r2SCAN run on Ge (germanium), substitutional P impurity next to a substitutional Si impurity finished: binding energy (positive if they attract) (P_Ge(+1) + Si_Ge(0) → P_Ge–Si_Ge(+1)) = 0.01 eV
the RPA on formation and cohesion (on r2SCAN's orbitals) run on gray tin (tin) (remark: from white Sn) finished: formation energy by the RPA = -0.065 eV per atom; vs experiment: formation enthalpy = -2 kJ/mol (α, cubic, relative to β-Sn)
MACE-MPA-0 (machine-learned potential) run on BaPdO3 (space group C2/m) finished: elastic Debye temperature = 272.4 K
r2SCAN + spin-orbit coupling run on Ag2Ga2Se3S (space group C2) (remark: The undoped crystal's own electrons and holes change the coefficient by 10 μV/K or more up to 10¹⁸ per cm³ at 900 K, and the second set's often at heavier doping and lower temperature too. Those values hang on the gap, and on giving electrons and holes the same relaxation time. r2SCAN usually makes a gap too narrow. HSE06 gives these bands a gap of 1.61 eV) finished: undoped conductivity over relaxation time (600 K) = 0.00016 ×10¹⁸ per Ω m s, undoped conductivity over relaxation time (900 K) = 0.010 ×10¹⁸ per Ω m s
r2SCAN run on Sr2LaNp3N8 (space group Cm) finished: net magnetic moment = 0.14 μB/atom
r2SCAN run on Sc2IrCuIn4 (space group Amm2) finished: bulk modulus = 100 GPa
r2SCAN run on Nb2Ge (space group I4/mcm) finished: resistivity rise at 300 K = 0.36 % per K, resistivity at 77 K = 10 μΩ cm, resistivity of 8nm wire along best of three axes at 300 K = 62 μΩ cm, current weighted mean free path at 300 K = 3.1 nm, Drude lifetime at 300 K = 6.9 fs, electronic thermal conductivity by Wiedemann Franz at 300 K = 11 W/(m K)
r2SCAN run on Cu2HfO3 (space group R3c) finished: formation energy = -2.05 eV/atom
r2SCAN run on Nb4MoRh (space group P2/m) finished: states at the Fermi level per eV per atom of its element (Nb 4d) = 0.70, states at the Fermi level per eV per atom of its element (Mo 4d) = 0.72, states at the Fermi level per eV per atom of its element (Rh 4d) = 0.64
r2SCAN run on Nd3FeGaS7 (space group P63) finished: rms displacement along one axis at 298 K (Nd) = 0.095 Å, rms displacement along one axis at 298 K (Fe) = 0.110 Å, rms displacement along one axis at 298 K (Ga) = 0.092 Å, rms displacement along one axis at 298 K (S) = 0.095 Å
r2SCAN run on Y2InSn (space group P21/m) finished: elastic constant (C44) = 64.1 GPa, elastic constant (C55) = 39.2 GPa, elastic constant (C66) = 32.1 GPa, elastic constant (C15) = -14.0 GPa, elastic constant (C25) = 7.6 GPa, elastic constant (C35) = 1.7 GPa
LAK run on Ti3GeC2 (space group P63/mmc) finished: isotropic shear modulus = 138 GPa, isotropic Young's modulus = 331 GPa, isotropic Poisson's ratio = 0.201, elastic constant C11 = 370 GPa, elastic constant C12 = 93.6 GPa, elastic constant C13 = 95.5 GPa; vs experiment: shear modulus = 142 GPa, Young's modulus = 340 GPa (300 K, ultrasonic pulse echo), Poisson's ratio = 0.196 (300 K, resonant ultrasound spectroscopy)
r2SCAN+rVV10 run on C4H4Br2N2 (space group P-1) finished: energy above hull = 331 meV/atom, cohesive energy = 4.37 eV/atom, density = 2.54 g/cm³
r2SCAN+U run on CsInNpBr6 (space group P312) finished: quadrupole coupling size (In) = 29.7 MHz, highest NQR line (In) = 4.95 MHz, field gradient Vzz (Br) = 10.4 ×10²¹ V/m², field gradient's asymmetry (Br) = 0.72, quadrupole coupling size (Br) = 77.6 MHz, highest NQR line (Br) = 42.0 MHz
r2SCAN + spin-orbit coupling run on Cd2ZnTe3 (space group Cc), negative charge carriers (e⁻) finished: highest power factor over relaxation time (300 K) = 1.2 ×10¹⁰ W/(m K² s), highest power factor over relaxation time (600 K) = 3.3 ×10¹⁰ W/(m K² s), highest power factor over relaxation time (900 K) = 6.0 ×10¹⁰ W/(m K² s)
PET-OMAD-S+D3(BJ) (machine-learned potential) run on Mg2TeSe (space group P4/mmm), 3/3 superlattice finished: volume = 22.1 Å³/atom
r2SCAN+U+rVV10 run on CuPd2Br6 (space group C2/c) finished: energy above hull = 55 meV/atom, density = 5.35 g/cm³
r2SCAN + spin-orbit coupling run on SrCo2SbN (space group Cmcm) finished: orbital moments (spins along c, Co) = 0.085 μB
HSE06 run on Li4CoCrO6 (space group C2) finished: calculated least direct gap = 2.36 eV
r2SCAN run on Cr4Mn5Al (space group P4/mmm) (remark: metallic, and in good metals electrons carry most of the heat) finished: bulk over shear modulus = 1.41, longitudinal sound speed = 5.22 km/s, transverse sound speed = 3.15 km/s, mean sound speed = 3.49 km/s, Debye temperature = 429 K, minimum lattice thermal conductivity = 1.1 W/(m K)
r2SCAN+rVV10 run on P-6m2 WN(0001) on Fm-3m ZrO2(111) (remark: this method failed a lab check: work of separation) finished: work of separation = 1.85 J/m²
r2SCAN run on SrRhPtGe2 (space group I-4m2) (remark: elastically unstable) finished: elastic constant (C11) = 145 GPa, elastic constant (C12) = 37.4 GPa, elastic constant (C13) = 69.5 GPa, elastic constant (C33) = 108 GPa, elastic constant (C44) = 61.0 GPa, elastic constant (C66) = -11.0 GPa
r2SCAN+rVV10 with HSE06 band edges run on RbCdCl3 (rubidium cadmium chloride) (space group Pnma), Ag atom occupying a Cd lattice site, at the defect's most favorable μ limit finished: formation energy with Fermi level in mid gap = 0.28 eV
r2SCAN run on Ti2Ge (space group Pnma) finished: mean Bader basin volume (Ti) = 12.5 Å³, mean Bader basin volume (Ge) = 22.6 Å³
Boltzmann equation in PET-MAD, on a structure that the potential relaxed and DFT didn't run on Cu3In2AlO6 (space group P63/mcm), temperature: 300, grain: 50 finished: mean lattice thermal conductivity at 300 K by the Boltzmann equation in a learned potential = 16.82 W/(m K), mean lattice thermal conductivity with one isotope of each element at 300 K by the Boltzmann equation in a learned potential = 17.25 W/(m K), mean width of the phonons, as a share of their frequency, at 300 K by the Boltzmann equation in a learned potential = 1.59 %, share of the lattice thermal conductivity that is tunnelling between modes at 300 K by the Boltzmann equation in a learned potential = 1.90 %, share of the heat-carrying phonons' scattering that is by four-phonon collisions at 300 K by the Boltzmann equation in a learned potential = 15.0 %, free path beyond which half of the heat is carried at 300 K by the Boltzmann equation in a learned potential = 107.5 nm
r2SCAN and r2SCAN+rVV10 run on YInSe2 (space group R3m) (remark: signs depend on the cell's orientation) finished: ions' part of the Pockels coefficient (r22) = -7.25 pm/V, ions' part of the Pockels coefficient (r33) = 5.78 pm/V, ions' part of the Pockels coefficient (r51) = -1.14 pm/V, ions' part of the Pockels coefficient (r13) = 1.94 pm/V
r2SCAN run on G-phase MnAl12 finished: Neel temperature = 463 K, mean field temperature = 594 K
r2SCAN run on Sr2NiGa3 (space group Pmm2) finished: states at the Fermi level = 0.71 per eV per atom
r2SCAN+rVV10 run on 1L-PtSe2 on a tantalum(110) electrode (remark: the sheet didn't stay whole) finished: unrelaxed work of separation = 5.42 J/m², spacing = 1.93 Å, work function of the contact = 4.92 eV, change of vacuum level on adding the sheet = 0.430 eV
PBEsol run on Ba2IrZnSe6 (space group Fm-3m) finished: density of states within about 0.2 eV of the Fermi level = 1.417 states/eV per atom, elastic constant C11 = 91.88 GPa, elastic constant C12 = 48.75 GPa, elastic constant C44 = -9.52 GPa
r2SCAN+U run on Zn15CoW8O32 (space group P1) finished: formation energy = -1.69 eV/atom
r2SCAN run on Mg2ZnBN3 (space group P63/mmc) finished: lattice thermal conductivity along a at 300 K by the Boltzmann equation in r2SCAN = 38.42 W/(m K), lattice thermal conductivity along b at 300 K by the Boltzmann equation in r2SCAN = 38.42 W/(m K), lattice thermal conductivity along c at 300 K by the Boltzmann equation in r2SCAN = 16.59 W/(m K), free path beyond which half of the heat is carried at 300 K by the Boltzmann equation in r2SCAN = 45.7 nm, mean lattice thermal conductivity with one isotope of each element at 300 K by the Boltzmann equation in r2SCAN = 33.91 W/(m K), share of the heat-carrying phonons' scattering that is by four-phonon collisions at 300 K by the Boltzmann equation in r2SCAN = 9.0 %